When InLiTe4Zn2 in P2221, no. 17 is calculated with r²SCAN+rVV10, the theoretical energy gap is 1.47 eV.

We ran r²SCAN + spin-orbit coupling on H3O19SV3Zn7 in P63mc, no. 186 and found that its valence-band spin-splitting energy is 0.00 meV and its energy separation of the spin-split conduction bands is 0.00 meV.

We ran r²SCAN+rVV10 on ζ-Fe2N-type V2C(110)/monoclinic ZrS3(001) (remark: this method failed a lab check: work of separation) and found that its work per unit area to separate the interface into two free surfaces is 4.36 J m-2.

We ran DFT (r2SCAN) on DyK3O8V2 in P-3m1, no. 164 and found that its conduction-band density-of-states effective mass is 2.8 m_e, its CB effective density of states at 300 K is 1.2e+20 cm⁻³, its energy of the next conduction band above the lowest one is 0.00 eV, its hole effective mass is 3.4 m_e, its effective hole mass for density of states calculations is 9.6 m_e and its effective valence band density of states (300 K) is 7.5e+20 cm⁻³.

We ran DFT (r2SCAN) on AlC2Hf4Sb in P-6m2, no. 187 and found that its imaginary part of the interband dielectric function at 3 eV is 9.6 and its imaginary part of the interband dielectric function at 5 eV is 9.7.

We ran DFT (r2SCAN) on Ge4Mo3Sc2 in Pnma, no. 62 and found that its plasma energy ħω_p is 1.33 eV, its RMS Fermi velocity is 1.85 ×10⁵ m/s, its ρ·λ is 55.5 ×10⁻¹⁶ Ω m², its smallest intraband plasma frequency is 0.93 eV, its max. plasma freq. is 1.66 eV and its resistivity–mean free path product along the best axis is 38.0 ×10⁻¹⁶ Ω m².

When Co5NbTi4 in P4/mmm, no. 123 (-1.6% biaxial strain in the (100) plane) is calculated with DFT (r2SCAN) (remark: doubtful), the average DOS within approximately ±0.2 eV of the Fermi level is 0.642 states/eV per atom, the spin polarisation of the electronic states near the Fermi level is 40.55 % and the maximum local spin moment is 1.402 μB.

We ran r²SCAN+rVV10 with HSE06 band edges on a bilayer with WSi2N4 on top of GaGeTe and found that its conduction-band offset (WSi2N4 minus GaGeTe) is 0.741 eV.

We ran r²SCAN with HSE06 band edges on the ScSi/AlGaSb2(110) contact (remark: this method failed a lab check: a barrier's change between two contacts on one III–V crystal; this method failed a lab check: a barrier's change between two nitrides or other such compounds on Si or Ge) and found that its n-type Schottky barrier height is 0.19 eV and its p-type Schottky barrier height is 0.66 eV.

We ran DFT (r2SCAN) on the (103) surface of Cu3Ti2 in I4/mmm, no. 139 (top layer a half layer of Cu, then Ti, Cu and Cu) and found that its outward displacement of the outermost Cu atoms relative to the slab centre is -0.10 Å.

We ran r²SCAN+DMFT at 600 K with a fixed double counting on C2Cr2GaTi in P63/mmc, no. 194 (double counting: fixed, bands: r2scan, kelvin: 600) and found that its magnetic-ion contribution to the states at the poorer edge of the DMFT gap (0 if there is no gap or a wide band sets it) is 0.00 %.

We ran DFT (r2SCAN) on Al3Ca2Cu in P63/mmc, no. 194 and found that its energy below which phonons contribute half of the electrical resistivity at 77 K is 18 meV.

When Ni2RbSe3 in R-3m, no. 166 is calculated with DFT (r2SCAN), the hull distance is 2 meV per atom, the cohesive energy is 3.59 eV/atom and the density is 5.03 g/cc.

We ran r²SCAN+rVV10 on tetrabromophosphonium tribromide in Pnma, no. 62 and found that its K0 is 12 GPa.

When CuGa3Pd4Y2 in P-4m2, no. 115 is calculated with DFT (r2SCAN), the hyperbolic window width is 0.00 eV and the mean imaginary dielectric constant ε₂ due to interband transitions at wavelengths of 800 to 2500 nm is 43.

We ran PBE0 on a complex of Ca on the Zr site and Cl on the O site in monoclinic zirconium(IV) oxide and found that its ε(−2/−1) − Ev is 5.46 eV.

When Bi2Cs3Na3 in P3m1, no. 156 is calculated with hybrid DFT (HSE06), the theoretical minimum direct energy gap is 0.31 eV and the theoretical electronic band gap Eg with SOC included is 0.00 eV.

When Fm-3m Au(100) on I-4 Cu2ZnGeTe4(001) is calculated with r²SCAN+rVV10 (remark: this method failed a lab check: work of separation), the work per unit area to separate the interface into two free surfaces is 1.33 J m-2.

We ran HSEsol on Ga on the Co site in AlCo2Si2 in P-3m1, no. 164 (1 in 12) and found that its average DOS within approximately ±0.4 eV of the Fermi level is 0.146 states/eV per atom.

When holes in fluorite-type SrCl2 in Fm-3m is calculated with r²SCAN + spin-orbit coupling, the Seebeck coefficient at 900 K and a carrier concentration of 1e+18 cm⁻³ is 823 μV K⁻¹, the Seebeck coefficient at 900 K and a carrier concentration of 1e+19 cm⁻³ is 625 μV K⁻¹, the Seebeck coefficient at 900 K and a carrier concentration of 1e+20 cm⁻³ is 427 μV K⁻¹ and the Seebeck coefficient at 900 K and a carrier concentration of 1e+21 cm⁻³ is 237 μV K⁻¹.

We ran r²SCAN+rVV10 on FrAuSiS3 in C2/m and found that its hull distance is 0.0 meV per atom, its density is 5.27 g/cc and its ΔEf with SOC is -0.901 eV/atom.

We ran DFT (r2SCAN) on IrPd4Y5 in P4/mmm, no. 123 and found that its DOS at EF is 0.55 per eV per atom.

When Co on the Sc site in CaS4Sc2 in Pnma, no. 62 (site 4c at 0.09 0.25 0.9) is calculated with hybrid DFT (HSE06), the ε(0/+1) − Ev is 0.09 eV, the Ec − ε(0/+1) is 2.18 eV, the ε(−1/0) − Ev is 0.33 eV and the Ec − ε(−1/0) is 1.94 eV.

We ran r²SCAN+rVV10 with HSE06 band edges on a bilayer with GeSe on top of InSe and found that its conduction-band offset (GeSe minus InSe) is 0.881 eV.

We ran DFT (r2SCAN) on the (100) surface of AlInP2 in P-4m2, no. 115 (top layer AlP, then InP, from the bulk band edges) and found that its conduction band minimum below the vacuum level is 3.77 eV.

We ran DFT (r2SCAN) on N8SiTi7 in Fm-3m, no. 225 and found that its ωp is 5.4 eV, its vF,rms is 0.46 ×10⁶ m/s, its DOS at EF summed over both spin channels is 0.48 per eV per atom, its λ is 0.80, its transport electron-phonon coupling constant is 0.98 and its phonon energy at which the cumulative transport electron-phonon coupling reaches half its total is 25 meV.

We ran r²SCAN+U on F6FeLi2Mg in P1, no. 1 and found that its formation energy from the elements is -3.17 eV/atom.

When CuDy2O14S2Te2 in P-1, no. 2 is calculated with DFT (r2SCAN), the formation energy from the elements is -2.00 eV/atom.

When BaO3Zn2 in Immm, no. 71 is calculated with an estimate of Ce³⁺'s light (r²SCAN+U ΔSCF and a learned potential's force constants, scaled to measurement), the predicted energy of the 5d–4f luminescence of Ce³⁺ is 2.70 eV.

We ran DFT (r2SCAN) on a complex of P on the Si site and a Hf monovacancy in zircon-type hafnium(IV) silicate (remark: the host may rearrange around P_Si–v_Hf(+1); P_Si–v_Hf can rearrange into a lower defect) and found that its ε(−1/+1) − Ev is 0.52 eV.

We ran r²SCAN+rVV10 on S5Sb2Sr2 in P21/c, no. 14 and found that its second-order elastic constant C46 is -1.8 GPa.

We ran hybrid DFT (HSE06) on Al3Cu2 in P-3m1, no. 164 (+1% uniaxial strain along [11-20]) and found that its average DOS within approximately ±0.2 eV of the Fermi level is 0.212 states/eV per atom, its strain energy per atom is 0.722 meV per atom and its uniaxial stress (+ tensile, − compressive) is 1.255 GPa.